{"formula": "orthorhombic Au4AgGa", "sg": "No. 65", "xc": "r²SCAN+rVV10", "formation energy [eV per atom]": -0.05}
{"formula": "CsAg2YCl6", "sg": "R-3", "xc": "r²SCAN+SOC", "formation energy [eV per atom]": -1.79}
{"formula": "Y11Ir4Zn9", "sg": "Cmmm", "xc": "r2SCAN meta-GGA", "formation energy [eV per atom]": -0.56}
{"formula": "monoclinic GaAlTe3", "sg": "No. 9", "xc": "r²SCAN+rVV10", "formation energy [eV per atom]": -0.45}
{"formula": "SrCuScS3", "sg": "P21/m", "xc": "r2SCAN meta-GGA", "formation energy [eV per atom]": -1.85}
{"formula": "orthorhombic TiTaFe4Al2H", "sg": "No. 47", "xc": "r2SCAN meta-GGA", "formation energy [eV per atom]": -0.24}
{"formula": "triclinic C15H13NO4", "sg": "No. 2", "xc": "r²SCAN+rVV10", "formation energy [eV per atom]": -0.29}
{"formula": "monoclinic In3Na2TiO6", "sg": "No. 12", "xc": "HSE06 hybrid DFT", "formation energy [eV per atom]": -1.44}
{"formula": "MgPdTe", "sg": "F-43m", "xc": "MS2", "remark": "doubtful: it includes the strain energy of another functional's geometry", "formation energy [eV per atom]": -0.70}
{"formula": "monoclinic Fe2Pt8Zn", "sg": "No. 12", "xc": "r2SCAN meta-GGA", "formation energy [eV per atom]": -0.29}
{"formula": "TlPt(SO4)2", "sg": "C2/m", "xc": "r2SCAN meta-GGA", "formation energy [eV per atom]": -1.14}
{"formula": "tetragonal Sc2CoPd", "sg": "No. 123", "xc": "r2SCAN meta-GGA", "formation energy [eV per atom]": -0.61}
{"formula": "tetragonal FeCo3Ga4", "sg": "No. 123", "xc": "MACE-MPA-0 (machine-learned potential)", "formation energy [eV per atom]": -0.24}
{"formula": "trigonal Ca2RuGa6", "sg": "No. 164", "xc": "r2SCAN meta-GGA", "formation energy [eV per atom]": -0.44}
{"formula": "tetragonal Y4HfIr5", "sg": "No. 123", "xc": "r2SCAN meta-GGA", "formation energy [eV per atom]": -0.90}
{"formula": "cubic ThO2", "xc": "HSE06, corrected for spin-orbit coupling", "formation energy [eV per atom]": -4.03, "measured": "formation enthalpy -293.2 kcal/mol (face-centered cubic, 298 K)"}
{"formula": "paraelectric SbSI", "xc": "RPBE", "remark": "it relaxed far from the starting structure", "formation energy [eV per atom]": -0.32, "measured": "SbSI (phase not stated): formation enthalpy -25.4 kcal/mol (vapour pressure measurement)"}
{"formula": "trigonal PdRhTeO6", "sg": "No. 163", "xc": "r2SCAN meta-GGA", "formation energy [eV per atom]": -0.81}
{"formula": "tetragonal Y3RuPd2", "sg": "No. 123", "xc": "r2SCAN meta-GGA", "formation energy [eV per atom]": -0.74}
{"formula": "monoclinic Cu3AsO2Se2", "sg": "No. 5", "xc": "r²SCAN+D3(BJ)-ATM", "formation energy [eV per atom]": -0.43}
{"formula": "trigonal Zr6PdSn", "sg": "No. 143", "xc": "HSE06 hybrid DFT", "formation energy [eV per atom]": -0.38}
{"formula": "S4I2O15", "sg": "P1", "xc": "r²SCAN+rVV10", "formation energy [eV per atom]": -1.01}
{"formula": "spinel MgRh2O4", "sg": "Fd-3m", "xc": "r2SCAN meta-GGA", "formation energy [eV per atom]": -1.51}
{"formula": "tetragonal YTiSe", "sg": "No. 129", "xc": "rSCAN", "remark": "doubtful: it includes the strain energy of another functional's geometry", "formation energy [eV per atom]": -1.20}
{"formula": "PtCu3", "sg": "I4/mmm", "xc": "LAK", "remark": "doubtful: it includes the strain energy of another functional's geometry", "formation energy [eV per atom]": -0.17, "measured": "PtCu3 (Pm-3m): formation enthalpy -43.19 kJ/mol (powder, direct synthesis calorimetry)"}
{"formula": "rhombohedral ordered In0.75Al0.25P0.25Sb0.75", "sg": "No. 160", "xc": "MACE-MPA-0 (machine-learned potential)", "formation energy [eV per atom]": -0.14}
{"formula": "trigonal KTlPuBr6", "sg": "No. 163", "xc": "r²SCAN+U", "formation energy [eV per atom]": -1.56}
{"formula": "tetragonal Ag5InGe", "sg": "No. 123", "xc": "mBEEF", "remark": "doubtful: it includes the strain energy of another functional's geometry", "formation energy [eV per atom]": 0.02}
{"formula": "HfFeCu2", "sg": "Pmmn", "xc": "r2SCAN meta-GGA", "formation energy [eV per atom]": -0.01}
{"formula": "C19H12ClN3O", "sg": "P-1", "xc": "r²SCAN+rVV10", "formation energy [eV per atom]": -0.02}
{"formula": "Zn0.867Cr0.133Te", "sg": "No. 216", "case": "random solid solution", "xc": "r²SCAN+rVV10", "formation energy [eV per atom]": -0.46}
{"formula": "hexagonal RbZnAs", "sg": "No. 194", "xc": "PET-MAD-S 1.6+D3(BJ) (machine-learned potential)", "formation energy [eV per atom]": -0.59}